DFT results

At the HSE06 level, Ba2Sc2O5 (C2/m) (on the lattice of Ba2In2O5) shows a calculated smallest direct gap of 5.363 eV.
At the PBEsol level, caesium hexafluoroplatinate(IV) (Fm-3m, no. 225) shows a calculated smallest direct gap of 2.804 eV.
In experiments on Mo0.5W0.5S2 (alloy, 2H, P63/mmc), the smallest direct gap is 1.94 eV (80 K, reflectance spectroscopy). At the DD-RSH-CAM level, WMoS4 (Amm2) shows a calculated smallest direct gap of 2.169 eV.
At the HSE06 level, Ti2CN4 (P-3m1) shows a calculated smallest direct gap of 2.632 eV.
According to AM05, Ba2TiSnO6 (Fm-3m) (-2.25% biaxial strain in the (001) plane) has a calculated smallest direct gap of 2.933 eV.
According to HSE06, NaHSe (P21/m) (+0.75% shear strain between [001] and [010]) has a calculated smallest direct gap of 3.503 eV, a hole mass (harmonic mean over directions) of 0.682 m_e, an energy relative to the unstrained cell of 0.018 meV/atom and a shear stress of 0.044 GPa.
According to GW (G0W0 from HSE06), thallium(I) orthovanadate (Imm2, no. 44) has a calculated smallest direct gap of 4.247 eV.
According to HSE06, SnAg2BaS2Te2 (C2, no. 5) has a calculated smallest direct gap of 1.487 eV.